Calculated properties

Formula	Space group	Case	Method	Result	observed
Sr2BiPtO6	C2/m	-	HSE	maximum absolute local magnetic moment on Pt (atomic-sphere integration) 0.47 μ_B	-
TeSe2	R-3m	-	r2SCAN+rVV10	F_vib including zero-point energy at 50 K 18 meV/atom; F_vib including zero-point energy at 100 K 11 meV/atom; F_vib including zero-point energy at 200 K -18 meV/atom; F_vib including zero-point energy at 298 K -59 meV/atom; F_vib including zero-point energy at 600 K -229 meV/atom; F_vib including zero-point energy at 1000 K -514 meV/atom	-
ZnC6O8N2·2H2O	C2/c	(11-2) surface	r2SCAN+rVV10	surface energy 0.32 J/m^2	-
In3Ga2Al2Sb7	R3m	-	GGA-PBEsol	bulk elastic modulus 47 GPa	-
Zr12Zn3Al	P4/mmm	-	r²SCAN	real part ε_1 of the complex permittivity for 633 nm light -4.6; dielectric loss factor ε″ at 633 nm wavelength 23	-
LiMgNiPb	F-43m	-	r²SCAN	bulk elastic modulus 69 GPa	-
wurtzite-stannite CZGSe	-	on the lattice of Cu2ZnSiSe4	r²SCAN	computed lowest direct band-gap energy E_dir 0.308 eV	unstrained Cu2ZnGeSe4 (I-4): band gap = 1.38 eV (powder, diffuse reflectance)
Na2HfWO6	R-3	-	r²SCAN	splitting of the top two valence bands 0.00 eV	-